Compound; Symmetry; Case; Functional; Remark; Result; lab value
TlAlCu2Se4; #82; -; GGA-PBEsol; -; "elastic constant C44 32.30 GPa; Poisson's ratio (Hill average) 0.338; longitudinal speed of sound in a polycrystal 3.950 km/s; transverse speed of sound in a polycrystal 1.953 km/s; elastic Debye temperature 229.1 K"; -
GaTiHf2; #123; -; r²SCAN; -; "reflectance (450 nm) 52 %; reflectance (550 nm) 60 %; reflectance (633 nm) 63 %; reflectance (650 nm) 63 %"; -
Pt14RhCr; #123; -; r²SCAN; -; bulk modulus 258 GPa; -
GaAu3Ba; #107; -; r²SCAN; -; "states at the Fermi level per eV per atom of its element (Ba 5d) 0.48; states at the Fermi level per eV per atom of its element (Au 5d) 0.066; states at the Fermi level per eV per atom of its element (Ga 4s) 0.10; states at the Fermi level per eV per atom of its element (Ga 4p) 0.66"; -
ordered KNa0.5Li0.5Te; #115; -; r²SCAN; -; mean electron effective mass 0.26 electron masses; -
Sr5(BO3)3Cl; C2221; -; r²SCAN; signs depend on the cell's orientation; "electrons' part of the Pockels coefficient (r41) 0.25 pm/V; electrons' part of the Pockels coefficient (r52) 0.25 pm/V; electrons' part of the Pockels coefficient (r63) 0.25 pm/V"; -
MgCuKSe2; #13; -; r2SCAN+rVV10; -; "electron mass (at 10° from the normal to the bc plane) 0.41 m_e; electron mass (at 10° from c) 0.59 m_e; electron mass (along b) 0.77 m_e"; -
IrSc6Sb2; #189; -; r²SCAN; -; states at the Fermi level 0.57 per eV per atom; -
NpCuAg2O6; #12; 237Np Mössbauer spectrum; r²SCAN; -; isomer shift against NpAl2 (Np) -75 mm/s; -
silver carbonate; #11; -; BEEF-vdW; -; volume 14.1 Å³ per atom; volume = 12.57 Å³/atom (diffraction)
CsPbVI6; P1; -; r2SCAN+U+rVV10; -; "energy above hull 56 meV/atom; density 5.28 g/cm³; formation energy with spin-orbit coupling -0.832 eV/atom"; -
C7H4FeN2O6; #33; -; r2SCAN+rVV10; -; mean electron effective mass 23.00 electron masses; -
HgSn2Bi2; I4/mmm; -; r2SCAN+rVV10; elastically unstable; density 8.14 g/cm³; -
AuGa2; Fm-3m; -; r²SCAN; -; strongest Raman line 135 cm-1; -
Pd8Fe2Zr; #12; -; r²SCAN; -; "states at the Fermi level per eV per atom of its element (Zr 4d) 0.61; states at the Fermi level per eV per atom of its element (Fe 3d) 0.79; states at the Fermi level per eV per atom of its element (Pd 4d) 0.27"; -
spinel zinc gallate; -; +1.6% [001] uniaxial strain; GGA-PBEsol; -; mean electron effective mass 0.24 electron masses; -
CdH4; #1; -; HSE; -; theoretical band gap 0.00 eV; -
monoclinic aluminum niobate; -; -; G0W0+BSE; -; "binding energy of the lowest direct exciton 1.105 eV; energy of the lowest bright exciton 5.511 eV; refractive index at 589 nm with excitons 1.984"; -
SnPtMg3; #12; -; r²SCAN; -; "unscreened plasma energy of free electrons 5.33 eV; least unscreened plasma energy over polarisations 3.72 eV; lowest plasmon 11.99 eV; plasmonic quality −ε1/ε2 at 633 nm 0.22; sunlight absorbed by an opaque piece 35 %; daylight through a 10 nm film 23 %"; -
Ni2CrTi3(PO4)6; R3; at 600 K; r2SCAN+U; -; "frequency below which heat is carried in 100 nm grains (50%) 74 cm-1; frequency below which heat is carried in 100 nm grains (90%) 227 cm-1"; -
AlInZnSe4; #82; hole carriers; r2SCAN + spin-orbit coupling; -; "Seebeck coefficient at 900 K (doping 1e+18 per cm³) 755 μV/K; Seebeck coefficient at 900 K (doping 1e+19 per cm³) 557 μV/K; Seebeck coefficient at 900 K (doping 1e+20 per cm³) 363 μV/K; Seebeck coefficient at 900 K (doping 1e+21 per cm³) 185 μV/K"; -
BaSnAs2O8; #12; (11-2) slab, O termination above O and O, from the bulk band edges; HSE; -; surface ionization energy 8.96 eV; -
InAlSeS2; Cmc21; -; r2SCAN+rVV10 with independent particles and HSE06's gap, at long wavelengths; -; "long-wave birefringence by independent particles 0.069; long-wave refractive index by independent particles 2.46"; -
La3Mg4In4; Immm; -; r²SCAN; -; "mean Bader basin volume (La) 27.0 Å³; mean Bader basin volume (Mg) 9.1 Å³; mean Bader basin volume (In) 46.0 Å³"; -